Ba<sub>2</sub>BiF<sub>2</sub> (I4/mmm) / DFT-r2SCAN / B<sub>0</sub> 39 GPa
Cu<sub>3</sub>Si (Pmmm) / DFT-r2SCAN / Im ε<sub>inter</sub> at ħω = 3 eV 11 / Im ε<sub>inter</sub> at ħω = 5 eV 6.9
CdIn<sub>2</sub>I<sub>2</sub>Br<sub>2</sub> (C2/m) / r²SCAN+rVV10 shifted to the HSE06 gap / theoretical absorption onset relative to the band gap 0.26 eV / direct absorption edge (α = 10 μm⁻¹) 2.93 eV / absorption coefficient at 589 nm from direct transitions 0.00 per μm / maximum theoretical PV efficiency for a 0.5-micrometer-thick absorber (direct absorption only) 11.5 %
Rb<sub>2</sub>Ba<sub>6</sub>Sb<sub>5</sub>HO (I4/mcm), 300 K / r²SCAN+rVV10 / phonon frequency below which 50% of the heat is carried 30 cm⁻¹ / phonon frequency below which 90% of the heat is carried 77 cm⁻¹
K3Nb2O6F (I4/mmm) / DFT-HSE06 / theoretical smallest direct gap 3.89 eV / theoretical energy gap including spin-orbit interaction 2.98 eV
Ba<sub>3</sub>CrTa<sub>2</sub>O<sub>9</sub> (C2/m) / r²SCAN+U / magnitude of the Ta quadrupole coupling constant 287 MHz / position of the highest-frequency peak in the tantalum NQR spectrum 61.5 MHz
Pt<sub>5</sub>AlP (P4/mmm), hole carriers / HSE06 + spin-orbit coupling / Seebeck coefficient S at T = 600 K and doping concentration 1e+18 cm⁻³ 1 μV K⁻¹ / Seebeck coefficient S at T = 600 K and doping concentration 1e+19 cm⁻³ 1 μV K⁻¹ / Seebeck coefficient S at T = 600 K and doping concentration 1e+20 cm⁻³ 2 μV K⁻¹ / Seebeck coefficient S at T = 600 K and doping concentration 1e+21 cm⁻³ 10 μV K⁻¹
ZnGaNbW2O8 (Cmc21) / DFT-HSE06 / theoretical smallest direct gap 2.57 eV / theoretical energy gap including spin-orbit interaction 2.37 eV / density 8.43 g/cc / energy relative to competing phases 47 meV atom⁻¹
OsC4O4Cl2 (C2/c) / r²SCAN+rVV10 / enthalpy of formation -0.83 eV per atom
Mg2V3O8 (C2/m) / r²SCAN+U / phonon free energy at 50 K 74 meV atom⁻¹ / phonon free energy at 100 K 73 meV atom⁻¹ / phonon free energy at 200 K 67 meV atom⁻¹ / phonon free energy at 298 K 54 meV atom⁻¹ / phonon free energy at 600 K -21 meV atom⁻¹ / phonon free energy at 1000 K -174 meV atom⁻¹
Sr<sub>2</sub>Sc<sub>2</sub>O<sub>5</sub> (P4/mmm) / BLYP / enthalpy of formation -3.33 eV per atom
NaLiCd2Al2F12 (P312) / a hybrid's calculation of manganese's light (HSE06 ΔSCF on r²SCAN+U's structure, scaled to measurement) / photon energy of Mn(II) emission 2.53 eV
ZnIn<sub>2</sub>S<sub>2</sub>Se<sub>2</sub> (P1) / PET-OMat-S+D3(BJ) (machine-learned potential) / polycrystalline shear modulus in the Voigt-Reuss-Hill approximation 19.39 GPa / Hill-averaged Young's modulus 49.52 GPa / Voigt-Reuss-Hill Poisson ratio ν<sub>VRH</sub> 0.277 / longitudinal acoustic velocity (polycrystalline average) 3.588 km/s / aggregate shear-wave velocity V<sub>S</sub> 1.993 km/s / Debye temperature from elastic constants 225.6 K
melt-quenched amorphous 77.3ZrO<sub>2</sub>·12.3Ta<sub>2</sub>O<sub>5</sub>·10.4La<sub>2</sub>O<sub>3</sub> / DFT-r2SCAN (remark: a learned potential made the glass) / DC dielectric constant 20.853
Cs<sub>2</sub>NiBr<sub>5</sub> (I4mm), (100) surface plane, film thickness 15.0 Å / vdW-DF-C09 / largest local magnetic moment (spin contribution) 0.674 μB
IrRh6In (P4/mmm), +1.5% uniaxial strain along [001] / DFT-r2SCAN / lattice parameter a 3.840 Å / c-axis lattice parameter 7.921 Å / density 13.14 g/cc / mean NN distance 2.689 Å / shortest Ir nearest-neighbour distance 2.681 Å / longest center-to-vertex distance in the Ir coordination polyhedron 2.715 Å